At the r²SCAN level, HfMnZn2 (#166) shows a mean atomic volume of 16 Å3/atom. According to r²SCAN, Li2Mg2NiRhIn2 (#115) has a mean atomic volume of 16 Å3/atom. According to r²SCAN, Ba4CaTiNb2O12 (#160) has a mean atomic volume of 14 Å3/atom. At the LDA level, α-Sn (#227) (+1% biaxial strain parallel to (110)) shows a mean atomic volume of 35 Å3/atom. Measurements on unstrained Sn (Fd-3m) find a volume of 34.19 Å³/atom (diffraction). According to PET-OMat-S+D3(BJ) (machine-learned potential), half-Heusler HfRhAs has a mean atomic volume of 18 Å3/atom. At the HISS level, Ti4N (#221) shows a mean atomic volume of 14 Å3/atom. At the HSE12s level, AgAuIn4 (P-6m2) (3 + 3 superlattice) shows a mean atomic volume of 23 Å3/atom. At the SG4 level, Pd3Au3Cu3In2Sn (P-1) shows a mean atomic volume of 16 Å3/atom. According to r²SCAN, In7N3Sb4 (R3) has a mean atomic volume of 25 Å3/atom. According to rev-vdW-DF2, trirutile NiTa2O6 has a mean atomic volume of 11 Å3/atom. Experimentally, NiTa2O6 (P42/mnm) has a volume of 11.33 Å³/atom (diffraction). According to r²SCAN, BaInAlSi (#63) has a mean atomic volume of 26 Å3/atom. According to PET-MAD-S 1.6 (machine-learned potential), K2CdTe2 (#72) has a mean atomic volume of 38 Å3/atom. According to PET-OMat-S (machine-learned potential), L12 YAl3 (#221) has a mean atomic volume of 19 Å3/atom. According to r²SCAN, RbFeOsP2 (I-4m2) has a mean atomic volume of 20 Å3/atom. According to HSE, Sn3WO6 (#148) has a mean atomic volume of 15 Å3/atom. According to optB88-vdW, 1T-TiTe2 (#164) (-1% biaxial strain parallel to (11-20)) has a mean atomic volume of 28 Å3/atom. In the lab, unstrained TiTe2 (P-3m1) shows a volume of 26.76 Å³/atom (diffraction).